Values from experiment

formula, source, unit cell volume [Å³]
"La2Cd17 (P63/mmc, 38 atoms per cell, diffraction)", measured, 866.8
"Sr2H3NO6 (P-62m, Z = 1, single crystal, single-crystal X-ray diffraction)", measured, 134.4
"TlH3C6Cl2O (P21/c, 52 atoms per cell, 100 K, diffraction)", measured, 751.1
"LaCoPO (P4/nmm, 8 atoms per cell, 295 K, powder XRD)", measured, 131.6
"SrH2C2O4 (P212121, 36 atoms per cell, 293 K, diffraction)", measured, 436.4
"ZrSiO4 (I41/amd, Z = 4, diffraction)", measured, 261.1
"NiAsS (cubic, P213, 12 atoms per cell)", measured, 186.2
"BaEu2PtO5 (P-4b2, Z = 2, diffraction)", measured, 261.3
"SmTl (P4/mmm, Z = 1, diffraction)", measured, 55.26
"Co2CrGa (Fm-3m, 16 atoms per cell)", measured, 195.6
"HoVO4 (I41/amd, Z = 4)", measured, 319.1
"H11C6SN2ClO (Pca21, Z = 4, 294 K, diffraction)", measured, 966.8